{"compound": "RbKAu2", "space_group": "Amm2", "method": "DFT-HSE06", "remark": "doubtful", "computed bandgap energy [eV]": 0.31}
{"compound": "BaCdAsF", "space_group": "P4/nmm", "method": "DFT-HSE06", "computed bandgap energy [eV]": 1.71}
{"compound": "Hf0.233Zr0.767S3", "space_group": "P21/m", "system": "random alloy", "method": "DFT-HSE06", "computed bandgap energy [eV]": 1.97}
{"compound": "gallium(III) phosphide", "space_group": "#205", "method": "r²SCANh", "computed bandgap energy [eV]": 0.98, "measured": "GaP (phase not stated): band gap 2.26 eV (near room temperature)"}
{"compound": "WRu2Zn", "space_group": "P4/mmm", "system": "(110) surface, 8.6 Å film", "method": "DFT-PBEsol", "computed bandgap energy [eV]": 0.00}
{"compound": "FeSi-type ruthenium monosilicide", "space_group": "#198", "method": "G0W0 with spin-orbit coupling", "computed bandgap energy [eV]": 0.37, "measured": "band gap 0.26 eV (electrical transport)"}
{"compound": "In0.2Sc1.8Si2O7", "space_group": "#12", "system": "random substitutional alloy", "method": "DFT-HSE06", "computed bandgap energy [eV]": 6.31}
{"compound": "PdRh5La8", "space_group": "#82", "method": "DFT-r2SCAN", "computed bandgap energy [eV]": 0.00}
{"compound": "ordered LiCl0.5I0.5", "space_group": "#122", "system": "+1.5% biaxial strain in the (001) plane", "method": "DFT (LDA)", "computed bandgap energy [eV]": 4.43}
{"compound": "FeCd31O16Te16", "space_group": "#5", "method": "DFT-HSE06", "computed bandgap energy [eV]": 0.41}
{"compound": "Ba2NbMoO6", "space_group": "P63/mmc", "method": "DFT-HSE06", "computed bandgap energy [eV]": 1.21}
{"compound": "praseodymium(III) bromide", "space_group": "#176", "method": "DFT-HSE06", "remark": "4f levels left out", "computed bandgap energy [eV]": 4.50}
{"compound": "Ti2GeN", "space_group": "R-3m", "system": "(11-20) surface, 9.0 Å film", "method": "r²SCAN+SOC", "computed bandgap energy [eV]": 0.00}
{"compound": "gallium orthophosphate", "space_group": "#82", "method": "r²SCAN+rVV10", "computed bandgap energy [eV]": 5.51, "measured": "GaPO4 (P3121): band gap 7.1 eV"}
{"compound": "ordered Cd0.8Zn0.2Se", "space_group": "#160", "system": "start: r²SCAN", "method": "GW (G₀W₀@r²SCAN)", "computed bandgap energy [eV]": 1.85}
{"compound": "SrFr2F4", "space_group": "#139", "method": "DFT-HSE06", "computed bandgap energy [eV]": 7.05}
{"compound": "aluminum antimonate", "space_group": "#13", "method": "DFT-r2SCAN", "computed bandgap energy [eV]": 3.08}
{"compound": "NpSrTl2Br8", "space_group": "#10", "method": "DFT-HSE06", "computed bandgap energy [eV]": 1.99}
{"compound": "AgPdY2", "space_group": "#225", "method": "DFT-HSE06", "computed bandgap energy [eV]": 0.00}
{"compound": "δ′-dititanium nitride", "system": "+2% biaxial strain in the (001) plane", "method": "DFT-HSE06", "computed bandgap energy [eV]": 0.00}
{"compound": "FeMnCoO4", "space_group": "#91", "method": "DFT-HSE06", "computed bandgap energy [eV]": 1.71}
{"compound": "VRhMnO6", "space_group": "#163", "method": "DFT-HSE06", "computed bandgap energy [eV]": 1.70}
{"compound": "Rb2NaP", "space_group": "P63/mmc", "method": "evGW0@r²SCAN", "computed bandgap energy [eV]": 1.02}
{"compound": "Pt3SrGe2", "space_group": "#12", "method": "DFT-r2SCAN", "computed bandgap energy [eV]": 0.00}
{"compound": "BiAlGaSb", "space_group": "#9", "system": "+1.5% shear strain between [001] and [010]", "method": "DFT-HSE06", "computed bandgap energy [eV]": 0.38}
{"compound": "In3RhSr3Ge2", "space_group": "#189", "method": "DFT-HSE06", "computed bandgap energy [eV]": 0.00}
{"compound": "Al3Ga2P3As2", "space_group": "#44", "method": "DFT-HSE06", "computed bandgap energy [eV]": 2.12}
{"compound": "TaSr2O4", "space_group": "#139", "system": "(1 0 0) slab, 6.0 Å film", "method": "DFT-r2SCAN", "computed bandgap energy [eV]": 0.00}
{"compound": "RuCuO3F", "space_group": "#2", "method": "DFT-HSE06", "computed bandgap energy [eV]": 1.95}
{"compound": "ordered Fe3Sn0.5Si0.5", "space_group": "#123", "system": "+1.2% uniaxial strain along [110]", "method": "DFT-r2SCAN", "computed bandgap energy [eV]": 0.00}
{"compound": "Al5P2AsN2", "space_group": "#119", "system": "at 6 GPa", "method": "DFT-HSE06", "computed bandgap energy [eV]": 1.79}
{"compound": "RuN2", "space_group": "Pnnm", "system": "(100) surface, 10.2 Å film", "method": "DFT-PBEsol", "computed bandgap energy [eV]": 0.00}